At the r2SCAN level, HfNi2Si3 (No. 139) shows a cell volume per atom of 13.7 Å³/atom.
According to r2SCAN, Ba2CuGa5 (No. 63) has a reflectance at a wavelength of 450 nm of 52 %, a reflectance at a wavelength of 550 nm of 51 %, a reflectance at a wavelength of 633 nm of 54 % and a reflectance at a wavelength of 650 nm of 54 %.
According to r2SCAN, MnPd3Sn (No. 15) has a Fermi-level DOS projected onto Mn 3d orbitals (per eV per Mn atom) of 0.24, a Fermi-level DOS projected onto Pd 4d orbitals (per eV per Pd atom) of 0.21, a Fermi-level DOS projected onto Sn 5s orbitals (per eV per Sn atom) of 0.060 and a Fermi-level DOS projected onto Sn 5p orbitals (per eV per Sn atom) of 0.44.
According to HSE06, Ba2SrF8 (No. 12) has a theoretical band gap Eg of 2.97 eV.
According to HSE06, NaLaO2 (I41/amd) has a formation energy per atom of -2.74 eV atom⁻¹.
At the r2SCAN level, Sc3Mg3Pd2Au (No. 189) shows an elastic modulus c11 of 96.0 GPa, an elastic modulus c12 of 80.8 GPa, an elastic modulus c13 of 81.4 GPa, an elastic modulus c33 of 93.7 GPa and an elastic modulus c44 of 29.4 GPa.
According to HSE06, bismuth nickel oxide (No. 74) has a magnetic moment per atom of 0.20 Bohr magnetons per atom.
At the r2SCAN+rVV10 level, rock-salt InTe(111)/hexagonal WN(0001) shows an interfacial work of separation of 2.31 J m-2, a shortest film–substrate distance of 2.62 Å and a contact potential Vc of -0.293 eV.
At the PBEsol level, tetragonal spinel LiZnNbO4 (P4322) shows a formation energy per atom of -2.29 eV atom⁻¹.
At the r2SCAN+U level, ZnMnGeO4 (No. 62) shows an axial thermal expansivity (1/a)(da/dT) at 300 K of 16.8 ppm/K, a linear thermal expansion coefficient αb at 300 K of 7.5 ppm/K and a c-axis CTE at 300 K of 6.6 ppm/K.
According to r2SCAN, Zr2V3W (R-3m) has a Fermi-level DOS projected onto Zr 4d orbitals (per eV per Zr atom) of 1.14, a Fermi-level DOS projected onto V 3d orbitals (per eV per V atom) of 1.38 and a Fermi-level DOS projected onto W 5d orbitals (per eV per W atom) of 0.37.
At the r2SCAN+rVV10 shifted to the HSE06 gap level, C14H20O2 (No. 2) shows a refractive index extrapolated to infinite wavelength of 1.69, an optical permittivity ε_opt of 2.85, a n at 589 nm of 1.72, an optical anisotropy Δn in the long-wavelength limit of 0.262, a Δn(589 nm) of 0.304 and an Abbe number Vd of 26.
At the r2SCAN + SOC level, Ge3As2Te6 (No. 160) (remark: The undoped crystal's own electrons and holes change the coefficient by 10 μV/K or more up to 10²⁰ per cm³ at 300 K, up to 10²⁰ at 600 K and up to 10²⁰ at 900 K, and the second set's often at heavier doping and lower temperature too. Those values hang on the overlap, and on giving electrons and holes the same relaxation time. r2SCAN can close a real gap. HSE06 gives these bands no gap) shows a Seebeck coefficient S of the undoped material at 300 K of 48 uV/K, a Seebeck coefficient S of the undoped material at 600 K of 36 uV/K and a Seebeck coefficient S of the undoped material at 900 K of 24 uV/K.
At the PBEsol level, Nb3Si2 (No. 127) (at 10 GPa) (remark: doubtful: the average over energy may be far from the value at the Fermi level itself, and can even change the other way) shows a DOS within ~0.2 eV of EF of 0.686 states/eV per atom.
At the HSE06 level, CsYScI6 (C2) shows a theoretical minimum direct band gap of 1.60 eV and a theoretical Eg^SOC of 1.57 eV.
According to PBEsol, lead monotelluride (No. 194) (uniaxial strain ε = +2% along [0001]) has a cell volume per atom of 34.1 Å³/atom. As measured, unstrained PbTe (Fm-3m) has a volume of 33.90 Å³/atom (diffraction).
According to r2SCAN, Fe2Pt6Au (C2/m) has a Fermi-level DOS including spin-orbit effects of 0.70 per eV per atom.
According to r2SCAN, Co2Ni (No. 71) has a real part of the dielectric constant at a wavelength of 633 nm of -9.7 and an Im(ε) at 633 nm of 19.
At the r2SCAN level, Ca3AgIn3Sn2 (No. 189) shows a ρλ product along the least favorable axis of 41.5 ×10⁻¹⁶ Ω m².
According to HSE06, C8H7Co2O6P (Cc) has a theoretical minimum direct band gap of 3.90 eV.
At the r2SCAN+U level, BaNi2(AsO4)2 (No. 148) (T = 600 K) shows a median phonon MFP for thermal transport of 7.4 nm, a median phonon group velocity (heat-carrying modes) of 2.6 km/s and a median lifetime of the phonons responsible for heat conduction of 3.1 ps.
At the PBEsol level, SnGeSeTe (No. 6) shows a minimum optical phonon frequency ω_min at the Γ point (imaginary modes negative) of 32.81 1/cm.
According to r2SCAN, BaBSe3 (P1) has a formation energy per atom of -1.06 eV atom⁻¹.
At the r2SCAN+U level, MgMn2MoO6 (No. 148) shows a theoretical minimum direct band gap of 1.18 eV.